Simulation summary

film of InP (110) on Ge (110)
functional: r2SCAN+rVV10
work of separation: 2.09 J/m²
shortest distance across: 2.35 Å
interface dipole: -0.139 eV

La$_{2}$TeF$_{4}$ [R$\bar{3}$m]
functional: GW (G0W0@r2SCAN)
quasiparticle weight at valence top: 0.79
quasiparticle weight at conduction bottom: 0.79

Pt$_{3}$Sc$_{2}$Si$_{2}$ [Pbam]
functional: r2SCAN + spin-orbit coupling
remark: The undoped crystal's own electrons and holes change the coefficient by 10 μV/K or more up to 10²¹ per cm³ at 300 K, up to 10²¹ at 600 K and up to 10²¹ at 900 K, and the second set's often at heavier doping and lower temperature too. Those values hang on the overlap, and on giving electrons and holes the same relaxation time. HSE06 gives these bands no gap
undoped conductivity over relaxation time (c, 300 K): 110 ×10¹⁸ per Ω m s
undoped conductivity over relaxation time (c, 600 K): 110 ×10¹⁸ per Ω m s
undoped conductivity over relaxation time (c, 900 K): 110 ×10¹⁸ per Ω m s

AlCu$_{2}$Ba [P6$_{3}$/mmc]
functional: DFT (r2SCAN)
interband ε2 (3 eV): 4.8
interband ε2 (5 eV): 3.9

BaPtGe3 [I4mm], (101) surface, ending in Ge over Ge and Pt
functional: DFT (r2SCAN)
work function: 4.64 eV

Ni$_{5}$Eu [P6/mmm]
functional: DFT (r2SCAN)
absorption of a small sphere in water (400 to 700 nm): 17 μm²/μm³
absorption of a small sphere in water (700 to 1350 nm): 4.7 μm²/μm³

CaCuZn2 [R3m]
functional: DFT (r2SCAN)
quadrupole coupling size (Cu): 32.3 MHz
highest NQR line (Cu): 16.2 MHz

CdC$_{5}$ONH$_{5}$Cl$_{2}$ [C2/c]
functional: r2SCAN+rVV10
volume: 12.5 Å³ per atom
experiment: volume = 12.86 Å³/atom (293 K, diffraction)

LiAu$_{3}$La$_{4}$ [P4/mmm]
functional: DFT (r2SCAN)
volume: 27.8 Å³ per atom

AlNaRb$_{2}$P$_{2}$ [Ibam]
functional: hybrid DFT (HSE06)
calculated band gap: 2.31 eV

TaInSr$_{2}$O$_{6}$ [I4/m]
functional: DFT (r2SCAN)
electron density of states mass: 1.1 m_e
effective density of conduction states at 300 K: 2.7e+19 per cm³
distance to the next conduction band: 0.20 eV
hole mass: 2.7 m_e
hole density of states mass: 9.9 m_e
effective density of valence states at 300 K: 7.8e+20 per cm³

Pd$_{2}$NiTe$_{2}$ [Ibam]
functional: DFT (r2SCAN)
remark: without LO-TO splitting
top optical phonon: 261 cm⁻¹